With r2SCAN meta-GGA, we obtain for Rh1 Sc6 Se2 [P-62m, no. 189] a number of electrons in occupied 3d states per Sc atom of 1.9, an occupied Sc 3d band center relative to the Fermi level of -1.63 eV, a number of electrons in occupied 4d states per Rh atom of 8.4, an occupied Rh 4d band center relative to the Fermi level of -3.16 eV, a number of electrons in occupied 4p states per Se atom of 4.7 and an occupied Se 4p band center relative to the Fermi level of -5.08 eV. Calculations on B3 V1 [R-3m, no. 166] with PET-OMAD-S (machine-learned potential) yield a bulk modulus K of 230 GPa. With r2SCAN meta-GGA, we obtain for Na6ZnSi2 [C2/m] a principal component of the electric field gradient at the zinc site of -13.4 ×10²¹ V/m², an EFG asymmetry (Zn) of 0.06, an unsigned quadrupole coupling constant (QCC) of Zn of 39.4 MHz, a highest nuclear quadrupole resonance frequency of zinc of 11.8 MHz, a principal component of the electric field gradient at the silicon site of 1.11 ×10²¹ V/m² and an EFG asymmetry (Si) of 0.03. Calculations on Ba2 Pd3 Sn4 Zn1 [P-4m2, no. 115] with r2SCAN meta-GGA yield a density of electronic states at ε_F of 0.47 per eV per atom. Calculations on Cu1 K2 Mn1 S4 [Fddd, no. 70] with r2SCAN meta-GGA yield a mean Bader effective charge Q_B of K of 0.84 e, a mean Bader effective charge Q_B of Cu of 0.57 e, a mean Bader effective charge Q_B of Mn of 1.15 e and a mean Bader effective charge Q_B of S of -0.85 e. Calculations on KBiSe2 [R-3m] with r2SCAN meta-GGA yield a unit-cell edge length a of 4.280 Å and a c lattice constant of 23.100 Å. In experiments on it, a = 4.264, c = 23.029 Å (298 K, synchrotron powder diffraction). Calculations on Mn1 Ta5 [C2/m, no. 12] with r2SCAN meta-GGA yield an imaginary part of the interband dielectric function at 0.5 eV of 70, an imaginary part of the interband dielectric function at 0.75 eV of 34, an imaginary part of the interband dielectric function at 1 eV of 28, an imaginary part of the interband dielectric function at 1.25 eV of 29, an imaginary part of the interband dielectric function at 1.5 eV of 27 and an imaginary part of the interband dielectric function at 2 eV of 24. Calculations on FeCo [Fd-3m] with r2SCAN meta-GGA yield a density of electronic states at ε_F of 0.64 per eV per atom.